## alpha-B (R-3m), at 5 GPa
PET-MAD-S 1.6 (machine-learned potential) results
average volume per atom: 7 Å³ per atom
measured: B (R-3m) at ambient pressure: volume = 7.32 Å³/atom (diffraction)

## K4Li2S9Sc4 (P3m1), no spin
DFT-r2SCAN results
average volume per atom: 22 Å³ per atom

## sodium lanthanum titanate (R3)
rev-vdW-DF2 results
average volume per atom: 12 Å³ per atom

## Mg4O13S3 (P-43m)
DFT-PBE results
average volume per atom: 24 Å³ per atom

## titanium (P6/mmm), -0.5% uniaxial strain along [1-100]
GFN1-xTB (tight binding) results
average volume per atom: 18 Å³ per atom
measured: unstrained Ti (P63/mmc): volume = 17.64 Å³/atom (diffraction)

## diselenium dibromide (R-3)
r2SCAN+D4 results
average volume per atom: 38 Å³ per atom
measured: SeBr (Aea2): volume = 31.48 Å³/atom (diffraction)

## BeS2Zn (P-4m2), +0.5% uniaxial strain along [100]
PET-OMat-S (machine-learned potential) results
average volume per atom: 17 Å³ per atom

## LiNa7Se4 (P-43m)
PET-OMat-S (machine-learned potential) results
average volume per atom: 26 Å³ per atom

## IrPtZr (Pnma)
DFT-PBEsol results
average volume per atom: 16 Å³ per atom

## B2Co3Mg (P6/mmm)
DFT-PBE results
average volume per atom: 10 Å³ per atom

## CaY2Te4 (Fd-3m)
r2SCAN+rVV10 results
average volume per atom: 38 Å³ per atom

## O5TeW (Pmm2)
DFT-r2SCAN results
average volume per atom: 15 Å³ per atom

## 3C-silicon carbide (F-43m), at 15 GPa
GFN1-xTB (tight binding) results
average volume per atom: 11 Å³ per atom
measured: SiC (F-43m) at ambient pressure: volume = 10.35 Å³/atom (diffraction)

## CPVW2 (Cmcm)
DFT-r2SCAN results
average volume per atom: 12 Å³ per atom

## Bi4Ca2FeMo (P-4m2)
DFT-PBE results
average volume per atom: 27 Å³ per atom

## Al3MoO6 (R32)
r2SCAN+U results
average volume per atom: 9 Å³ per atom